Crystal  Symmetry  Case  lab value  Functional  Remark  Result
Tl3AgBe2F8  P-3m1  -  -  HSE  -  calculated VBM–CBM gap 4.98 eV
MgSiAsP  Cc  Nb_Si center  -  r2SCAN with HSE06 band edges  -  (1+/0) CTL above the VBM 0.86 eV; (1+/0) CTL below the CBM 1.00 eV; (0/1−) CTL above the VBM 1.76 eV; (0/1−) CTL below the CBM 0.11 eV
Sr2PtCu3Ge4  P-4m2  -  -  r²SCAN  -  elastic modulus c11 131 GPa; elastic modulus c12 39.8 GPa; elastic modulus c13 71.6 GPa; elastic modulus c33 130 GPa; elastic modulus c44 39.9 GPa; elastic modulus c66 28.6 GPa
NiTb₂As₂  P6₃/mmc  -  -  r²SCAN  -  shear elastic modulus 54.9 GPa; elastic modulus (E) 140 GPa; Poisson coefficient 0.27; ρ 8.44 g/cm3; bulk modulus under hydrostatic loading 102 GPa; AU 0.18
CaIrIn2Ga2  Pmma  (101) surface, ending in Ga over Ca and, on the other side, ending in Ca over Ga  -  r²SCAN  -  averaged surface energy E_surf 1.08 J/m2; half the trace of the mean surface stress tensor (tensile positive) 0.7 N/m
Co₄TiLiSi₂  P4/mmm  -  -  GGA-PBEsol  -  density of states within about 0.4 eV of the Fermi energy 0.627 states/eV per atom; degree of spin polarisation around EF 17.75 %; highest spin moment of any atom 0.236 μ_B; enthalpy of mixing ΔH_mix from the Fm3̄m end members TiCo₂Si and LiCo₂Si -19.33 meV/atom
PbGa₃Ba₄  Pmm2  -  -  r²SCAN  -  ρ 5.385 g/cm3; average nearest-neighbour interatomic distance 3.151 Å; cell length a 4.604 Å; cell parameter along the b axis 5.151 Å; c-axis lattice parameter 12.56 Å; mean distance between the lead site and the 2 closest atoms 2.896 Å
bismuth disulfide  C2/m  -  band gap = 1.1 eV (monoclinic high-pressure phase, powder, UV-Vis-NIR spectroscopy)  HSE  -  calculated direct band gap 1.91 eV; calculated E_gap with SO coupling 1.23 eV; calculated minimum direct band gap with spin-orbit coupling 1.26 eV
SnY₃Mg₂  P3̄m1  -  -  GGA-PBEsol  -  density of states within about 0.2 eV of the Fermi energy 0.741 states/eV per atom; Voigt–Reuss–Hill shear modulus 28.36 GPa; Hill Young's modulus EH 72.36 GPa; elastic modulus C11 110.7 GPa; elastic modulus C12 33.97 GPa; elastic modulus C13 18.32 GPa
Zn₃PtY₃Si₂  P6̄2m  -  -  r²SCAN  -  shear elastic modulus 50.6 GPa; elastic modulus (E) 129 GPa; Poisson coefficient 0.27; ρ 6.85 g/cm3; bulk modulus under hydrostatic loading 91.0 GPa; AU 1.7
CaF2-type nickel disilicide  -  Si 2p3/2 XPS peak  -  HSE  -  core-level binding energy referenced to the Fermi level 100.19 eV
Pd₂Sr₂Ge  Fdd2  -  -  r²SCAN  -  elastic modulus c44 21.2 GPa; elastic modulus c55 25.8 GPa; elastic modulus c66 33.2 GPa
WZnN₂  P6₃mc  hole-type charge carriers  -  HSE06 + SOC  -  maximum PF/τ at 600 K with a Seebeck coefficient of at least 100 μV/K in magnitude 8.0 ×10¹⁰ W/(m K² s)
PbSb2O6-type calcium metaantimonate  -  self-trapped hole (STH)  -  r²SCAN  -  polaron self-trapping energy 0.76 eV; height of the level above the top of the valence band 1.98 eV; lattice distortion energy 1.22 eV; hopping activation energy Ea 0.21 eV
Cu₂BaO₃  Cmmm  evaluated at temperature T = 600 K  -  r²SCAN  -  κph ∥ a 4.3 W/m·K; lattice thermal conductivity along the b axis 3.6 W/m·K; c-axis lattice thermal conductivity 1.7 W/m·K
YB  R3̄m  -  -  linear response in r2SCAN  -  electron-phonon coupling constant λ 0.64
FeB-type hafnium monosilicide  -  -  -  r²SCAN  -  magnetic moment per atom 0.00 Bohr magnetons per atom
ilmenite-type potassium metaantimonate  -  temperature: 300  -  r²SCAN  -  lattice thermal conductivity along [001] at 300 K obtained by solving the BTE with r2SCAN force constants 2.75 W/m·K
PdMo₄Zr₉  P6₃/mmc  -  -  r²SCAN  -  ωp 2.12 eV; √⟨v_F²⟩ 1.83 ×10⁵ m/s; ρ0 × λ 21.8 ×10⁻¹⁶ Ω m²; ωp,min 2.10 eV; maximum plasma frequency 2.13 eV; resistivity scaling figure of merit ρλ for the best axis 21.0 ×10⁻¹⁶ Ω m²
antimony(III) oxide  P4̄2₁c  -  Sb2O3 (Fd-3m): optical gap = 4.0 eV (roughly, for indirect transitions, at an unstated temperature, by optical measurements)  PBEsol+D3(BJ)  -  calculated VBM–CBM gap 2.32 eV
Be₄Se₃O  P4̄3m  [110] axis strained uniaxially by -2%  -  HSE  -  calculated Eg (direct) 2.476 eV
rocksalt strontium polonide  -  hole-type charge carriers  -  HSE06 + SOC  -  maximum PF/τ at 300 K 4.3 ×10¹⁰ W/(m K² s); maximum PF/τ at 600 K 11 ×10¹⁰ W/(m K² s); maximum PF/τ at 900 K 20 ×10¹⁰ W/(m K² s)
Au2CuSbSe4  I-42m  -  -  HSE  -  average volume per atom 25.6 A^3/atom
Zn₄SiS₆  Cc  -  -  r²SCAN  signs depend on the cell's orientation  piezoelectric tensor component e31 -0.05 C/m²; piezoelectric tensor component e32 -0.10 C/m²; piezoelectric tensor component e33 0.17 C/m²; piezoelectric tensor component e35 0.03 C/m²